{"formula": "A15 IrV₃", "xc": "LDA", "volume [Å³ per atom]": 13, "measured": "volume = 13.70 Å³/atom (diffraction)"}
{"formula": "hexagonal AlRuTa", "sg": "P6̄2m", "xc": "vdW-DF-cx", "remark": "doubtful: it includes the strain energy of another functional's geometry", "formation energy [eV per atom]": -0.4}
{"formula": "CaCr4C4", "sg": "I4/m", "xc": "r2SCAN+rVV10", "bulk modulus [GPa]": 193}
{"formula": "monolayer h-BN supported on WSi₂(110)", "xc": "r2SCAN+rVV10 with HSE06 band edges", "electron barrier [eV]": 2.777, "hole barrier [eV]": 2.843}
{"formula": "monoclinic GaB₃Sb₂As₂", "sg": "Cm", "case": "uniaxially strained by +2% along [010], zero transverse strain", "xc": "WC", "computed band gap [eV]": 0.0}
{"formula": "tetragonal ZnSr₃ON₂", "sg": "P4/mmm", "xc": "r²SCAN", "energy above hull [meV/atom]": 10, "cohesive energy [eV/atom]": 4.11, "density [g/cm³]": 4.80}
{"formula": "film of Li₂S(111) on CaS(100)", "xc": "r2SCAN+rVV10", "work of separation [J/m²]": 0.417, "shortest distance across [Å]": 2.48, "interface dipole [eV]": -0.312}
{"formula": "orthorhombic AlCuPtRu", "sg": "Pmmm", "xc": "HSE", "lowest optical phonon at the zone centre (negative if imaginary) [cm⁻¹]": 102.0}
{"formula": "Bi2InSbTe6", "sg": "Pm", "xc": "HSE", "remark": "doubtful: it includes the strain energy of another functional's geometry", "formation energy [eV per atom]": -0.2}
{"formula": "orthorhombic Au₂Pt₅Zr", "sg": "Fmmm", "xc": "r²SCAN", "permittivity at 633 nm (ε1)": -0.65, "permittivity at 633 nm (ε2)": 35}
{"formula": "KFeO6Cl", "sg": "P312", "xc": "TM", "remark": "doubtful", "hole mass (harmonic mean over directions) [m_e]": 1.837}
{"formula": "a-Al₀.₄₂₈₆N₀.₁₄₂₉O₀.₄₂₈₆", "case": "fluorine-on-nitrogen substitution (FN), averaged over sites", "xc": "HSE", "remark": "this method missed its lab check in oxides; a learned potential made the glass; only 1 of 6 sites gave a value", "vertical level above valence band (charge +1 to +2) [eV]": 0.75, "vertical level below conduction band (charge +1 to +2) [eV]": 4.15, "vertical level above valence band (charge +1 to 0) [eV]": 4.49, "vertical level below conduction band (charge +1 to 0) [eV]": 0.41}
{"formula": "C24H32N4O6", "sg": "P-1", "xc": "r2SCAN+rVV10", "energy above hull [meV/atom]": 136, "cohesive energy [eV/atom]": 4.77, "density [g/cm³]": 1.45}
{"formula": "CsLaNb2O7", "sg": "P4/mmm", "xc": "r²SCAN", "field gradient Vzz (Cs) [×10²¹ V/m²]": 1.93, "field gradient's asymmetry (Cs)": 0.00, "quadrupole coupling size (Cs) [MHz]": 0.160, "highest NQR line (Cs) [MHz]": 0.034, "field gradient Vzz (La) [×10²¹ V/m²]": 3.70, "field gradient's asymmetry (La)": 0.00}
{"formula": "orthorhombic CuRh₄V₃", "sg": "Pmma", "xc": "r²SCAN", "net magnetic moment [μB per atom]": 0.0}
{"formula": "rhombohedral AlFe₃NbSc", "sg": "R3m", "xc": "r²SCAN", "density [g/cm³]": 6.36, "energy above competing phases [meV/atom]": 40, "cohesive energy [eV/atom]": 4.87, "states at Fermi level [per eV per atom]": 0.82}
{"formula": "orthorhombic Cu₄K₄Se₃S", "sg": "Imm2", "xc": "GGA-PBEsol", "shear modulus (Hill average) [GPa]": 25.73, "Young's modulus (Hill average) [GPa]": 64.05, "highest zone-centre vibration of the computed cell [cm⁻¹]": 285.4, "energy of mixing from KCuSe and KCuS in the P63/mmc structure [meV/atom]": 4.226, "Poisson's ratio (Hill average)": 0.245, "longitudinal speed of sound in a polycrystal [km/s]": 4.309}
{"formula": "SrCrF6", "sg": "R-3", "xc": "HSE", "sizes of the largest moments within atomic spheres (Cr) [μB]": 1.64}
{"formula": "(011) orthorhombic GaCuSeS surface", "sg": "I2₁2₁2₁", "case": "top layer Cu, then Se, from the bulk band edges", "xc": "r²SCAN", "surface electron affinity [eV]": 4.2}
{"formula": "tetragonal AlGa₄As₅", "sg": "I4̄m2", "case": "neutral vacant arsenic site (VAs) (site 1 of 3), supercell size: 50 atoms, reference: pure elements", "xc": "r2SCAN+D3(BJ)", "remark": "doubtful: it includes the strain energy of another functional's geometry", "formation energy [eV]": 4.3}
{"formula": "Nb3VO8", "sg": "Cm", "case": "(001) surface, ending in 2 O over O", "xc": "r²SCAN", "work function [eV]": 3.0}
{"formula": "TiNiAu2", "sg": "Pmmn", "xc": "r²SCAN", "states at the Fermi level per eV per atom of its element (Ti 3d)": 0.90, "states at the Fermi level per eV per atom of its element (Ni 3d)": 0.35, "states at the Fermi level per eV per atom of its element (Au 5d)": 0.095}
{"formula": "orthorhombic Al₃Cu₃ZrSc₂", "sg": "Amm2", "xc": "r²SCAN", "shear modulus [GPa]": 56.9, "Young's modulus [GPa]": 146, "Poisson ratio": 0.29, "density [g/cm³]": 5.05, "hydrostatic bulk modulus [GPa]": 114, "universal anisotropy index": 2.7}
{"formula": "tetragonal Al₂Nb₃", "sg": "P4/mbm", "case": "at 10 gigapascals", "xc": "MS2", "density of states within about 0.2 eV of the Fermi level [states/eV per atom]": 0.373}